GGA-PBEsol gives tetragonal VCrIr6 [P4/mmm] an enthalpy of formation of -0.34 eV/atom. r2SCAN+rVV10 predicts that tetragonal indium sesquitelluride [I41md] has an energy spacing of the two uppermost valence bands of 0.00 eV. r2SCAN meta-GGA predicts that tetragonal YOs2Si2 [I4/mmm] has a product of resistivity and electron mean free path along the least favourable axis of 14.2 ×10⁻¹⁶ Ω m². r2SCAN meta-GGA predicts that monoclinic Rh3Cu [C2/m] has a product of resistivity and electron mean free path along the least favourable axis of 17.2 ×10⁻¹⁶ Ω m². r2SCAN meta-GGA gives orthorhombic SrTe2F11 [Ibam] a theoretical band gap of 0.61 eV. GGA-PBEsol gives Rh2O3 [R-3c] an atomic volume of 10.4 A^3/atom. In experiments on AlAs (F-43m), the volume is 22.67 Å³/atom (diffraction). r2SCANh predicts that aluminium arsenide has an atomic volume of 22.8 A^3/atom. In the lab, PdCrO2 (R-3m) shows an ordered moment of 2.2 μB (delafossite, single crystal, for Cr, 2 K, single-crystal neutron diffraction). B3LYP gives PdCrO2 delafossite a spin magnetic moment μS on the chromium atom of 2.43 μ_B. PET-OMAD-S (machine-learned potential) predicts that rhombohedral Pb2Cd2S3Se [R-3m] has an atomic volume of 23.3 A^3/atom. WC gives tetragonal Zr3NbCu2 [P4/mmm] (remark: doubtful: it includes the strain energy of another functional's geometry) an enthalpy of formation of -0.05 eV/atom. r2SCAN meta-GGA gives trigonal Al7C [P3] an enthalpy of formation of -0.01 eV/atom. r2SCAN meta-GGA gives the interface between In0.5Al0.5As and the InP(001) substrate a hole barrier from In0.5Al0.5As into InP of 0.15 eV and an electron barrier from InP into In0.5Al0.5As of 0.27 eV.